{"formula": "VSb₂ (vanadium diantimonide)", "sg": "Fddd, no. 70", "xc": "r2SCAN", "calculated band gap with SOC [eV]": 0.00}
{"formula": "Ag₂Al₉Ca₃", "sg": "C2/m, no. 12", "case": "germanium dopant on an aluminum site (Ge_Al) (8-fold site), 1 in 18", "xc": "MS-PBEl", "remark": "doubtful: it includes the strain energy of another functional's geometry", "ΔE_sub [eV]": 0.13}
{"formula": "La₂P₄PdRh₃", "sg": "P4̄m2, no. 115", "xc": "r2SCAN", "site-projected magnetic moment of Pd [μB]": 0.04}
{"formula": "PbS (lead(II) sulfide)", "sg": "P1̄, no. 2", "xc": "r2SCAN+rVV10", "shear modulus G [GPa]": 13, "Young's modulus [GPa]": 35, "experiment": "PbS (cubic, Fm-3m): shear modulus 33 GPa (293 K, polycrystal average from single-crystal data), Young's modulus 84 GPa (293 K, polycrystal average from single-crystal data)"}
{"formula": "As₃BaRb", "sg": "C2/m, no. 12", "xc": "r2SCAN+rVV10", "electron effective mass along b [m_0]": 0.59, "conduction-band effective mass at 9° from the c axis [m_0]": 0.78, "effective mass of electrons at an angle of 9° to the normal of the (100) plane [m_0]": 2.9}
{"formula": "CaO₇V₃", "sg": "Pnma, no. 62", "xc": "r2SCAN+U", "dν/dP of the highest-wavenumber mode [cm-1/GPa]": 0.5, "Grueneisen coefficient of the highest-lying vibrational mode": 0.02, "minimum Grüneisen coefficient of vibrational modes with wavenumbers of at least 50 cm-1": -1.1, "bulk modulus [GPa]": 42}
{"formula": "TaNbSi2C4", "sg": "P3m1", "xc": "r2SCAN", "D(E) averaged from about 0.2 eV below to about 0.2 eV above EF [states/eV per atom]": 0.350}
{"formula": "GeNiZr half-Heusler", "xc": "r2SCAN", "slope of Eg versus pressure [meV/GPa]": 7.6, "calculated band gap volume deformation potential [eV]": -1.13, "calculated V(∂Eg^dir/∂V) [eV]": 0.37, "modulus of hydrostatic compression [GPa]": 150}
{"formula": "BeFeGe₂O₆", "sg": "C2/c, no. 15", "xc": "r2SCAN+U", "EFG Vzz (Ge) [×10²¹ V/m²]": -5.71, "(Vxx − Vyy)/Vzz at the Ge site": 0.50, "Ge quadrupolar coupling magnitude [MHz]": 27.1, "highest-frequency Ge NQR line [MHz]": 4.42}
{"formula": "Ni5GaP", "sg": "P4/mmm", "xc": "PBEsol", "remark": "without LO-TO splitting", "maximum zone-center phonon frequency (no LO-TO splitting) [cm-1]": 408}
{"formula": "CaGaRh₂Si", "sg": "I4mm, no. 107", "xc": "PBEsol", "lowest zone-center optical phonon frequency (negative if imaginary) [cm-1]": 152.7, "ab-plane electron-phonon resistivity at 300 K [μΩ-cm]": 17.51, "300 K lattice-scattering resistivity along c [μΩ-cm]": 10.32, "electron-phonon coupling strength λ": 0.258, "conduction-electron mean free path at 300 K [nm]": 10.40}
{"formula": "Ga₂In₃NiY₃", "sg": "P6̄2m, no. 189", "xc": "r2SCAN", "density of states at the Fermi level [per eV per atom]": 0.28}
{"formula": "Co₆Fe", "sg": "R3̄m, no. 166", "xc": "r2SCAN", "plasma energy ħω_p [eV]": 7.32, "square root of the mean-square Fermi velocity [×10⁵ m/s]": 4.96, "interconnect figure of merit ρλ [×10⁻¹⁶ Ω m²]": 6.18, "smallest intraband plasma frequency [eV]": 7.05, "maximum Drude plasma frequency [eV]": 7.45, "ρλ product along the best axis [×10⁻¹⁶ Ω m²]": 5.93}
{"formula": "KO₄PbRh", "sg": "Imma, no. 74", "xc": "r2SCAN", "E above hull [meV atom⁻¹]": 70, "atomization energy per atom [eV per atom]": 4.09, "mass per unit volume [g/cm3]": 6.52, "heat of formation with spin-orbit effects included [eV per atom]": -1.132}
{"formula": "HfTiGe4", "sg": "Amm2", "xc": "vdW-DF2", "remark": "doubtful: it includes the strain energy of another functional's geometry", "formation energy [eV per atom]": -0.07}
{"formula": "AlFe₈Hf₂Nb", "sg": "R3m, no. 160", "xc": "r2SCAN + SOC", "MCA constant [MJ/m³]": 0.90, "magneto-crystalline anisotropy energy E_MCA [meV per magnetic atom]": 0.12, "magnetic hardness parameter": 1.00, "theoretical limit of the magnetic energy product (BH)_max [kJ/m³]": 226, "net spin magnetization [T]": 1.07}
{"formula": "LaMgPd₄Sn₂", "sg": "R3̄m, no. 166", "xc": "r2SCAN", "atomic volume [Å³/atom]": 19.6}
{"formula": "RbGePo3", "sg": "P-1", "xc": "r2SCAN+rVV10", "atomic volume [Å³/atom]": 38.9}
{"formula": "ilmenite-type sodium manganese trichloride", "xc": "r2SCAN+U", "root-mean-square displacement of Na along one axis at 0 K [Å]": 0.075, "root-mean-square displacement of Mn along one axis at 0 K [Å]": 0.053, "root-mean-square displacement of Cl along one axis at 0 K [Å]": 0.062}
{"formula": "In₂KPb₂Rb", "sg": "P4mm, no. 99", "xc": "r2SCAN", "interband part of Im ε(ω) at a photon energy of 3 eV": 14, "interband part of Im ε(ω) at a photon energy of 5 eV": 2.7}
{"formula": "pyrochlore Lu₂O₇Ru₂", "xc": "r2SCAN", "Curie–Weiss temperature [K]": -402}
{"formula": "Pt₃Sc₃Zn", "sg": "Cmcm, no. 63", "xc": "r2SCAN", "closest Pt–Zn contact distance [Å]": 2.53, "closest Sc–Pt contact distance [Å]": 2.62}
{"formula": "PdSb2", "sg": "Pa-3", "xc": "PBEsol + SOC", "phonon energy at 50% accumulation of the 77 K electrical resistivity [meV]": 10}
{"formula": "Bi₄InTe₇", "sg": "P3̄m1, no. 164", "xc": "r2SCAN+rVV10", "width of the spectral range with hyperbolic behavior [eV]": 0.00, "CIE 1976 a,b chroma": 7, "lightness index L*": 84, "colour coordinate a*": -2, "b* value": -6, "minimum ħω_p over polarizations [eV]": 0.77}
{"formula": "K2Au2P2Se6", "sg": "C2/m", "case": "holes", "xc": "r2SCAN + SOC", "remark": "The undoped crystal's own electrons and holes change the coefficient by 10 μV/K or more up to 10¹⁸ per cm³ at 900 K, and the second set's often at heavier doping and lower temperature too. Those values hang on the gap, and on giving electrons and holes the same relaxation time. r2SCAN usually makes a gap too narrow. HSE06 gives these bands a gap of 1.74 eV", "Seebeck coefficient S at T = 300 K and doping concentration 1e+18 cm⁻³ [uV/K]": 583, "Seebeck coefficient S at T = 300 K and doping concentration 1e+19 cm⁻³ [uV/K]": 386, "Seebeck coefficient S at T = 300 K and doping concentration 1e+20 cm⁻³ [uV/K]": 197, "Seebeck coefficient S at T = 300 K and doping concentration 1e+21 cm⁻³ [uV/K]": 44}
{"formula": "vacancy-ordered double perovskite rubidium hexachlorostannate", "xc": "GW (G₀W₀@HSE06)", "calculated Eg^dir [eV]": 5.663, "experiment": "optical gap 4.42 eV (powder, diffuse reflectance)"}
{"formula": "N₃SnY₄", "sg": "P6₃/mmc, no. 194", "xc": "HSE06", "calculated band gap with SOC [eV]": 0.00}
{"formula": "hexagonal C(0001) on CaZnF₄(101)", "xc": "r2SCAN+rVV10 with HSE06 band edges", "remark": "this method failed a lab check: a barrier's change between two metals on one substrate", "n-type SBH [eV]": 2.26, "p-type SBH [eV]": 5.56}
{"formula": "pyrochlore Lu₂O₇V₂", "sg": "Fd3̄m, no. 227", "xc": "r2SCANh", "maximum magnetic moment on an individual atom [μB]": 0.83, "magnetization [T]": 0.19, "E(lowest non-FM order) − E(FM) [meV per magnetic atom]": 7, "experiment": "ordered moment 0.95 μB (powder, for V, 5 K, SQUID saturation moment per V), net moment 0.176 μB/atom (at 5 K, by magnetisation measurements, on a polycrystal)"}
{"formula": "Co₂Pd", "sg": "I4/mmm, no. 139", "xc": "r2SCAN", "electron occupation of the 3d subshell per cobalt atom": 7.7, "occupied Co 3d band center relative to the Fermi level [eV]": -2.79, "electron occupation of the 4d subshell per palladium atom": 9.3, "occupied Pd 4d band center relative to the Fermi level [eV]": -3.49}
{"formula": "(111)-oriented Heusler Pd₂SnTi surface", "sg": "Fm3̄m, no. 225", "xc": "r2SCAN", "surface formation energy [J/m²]": 1.37}
{"formula": "Ta₂Ni(110) on hexagonal CdS(0001)A", "xc": "r2SCAN+rVV10 with HSE06 band edges", "remark": "this method failed a lab check: a barrier's change between two metals on one substrate", "n-type SBH [eV]": -0.0331, "p-type SBH [eV]": 2.22}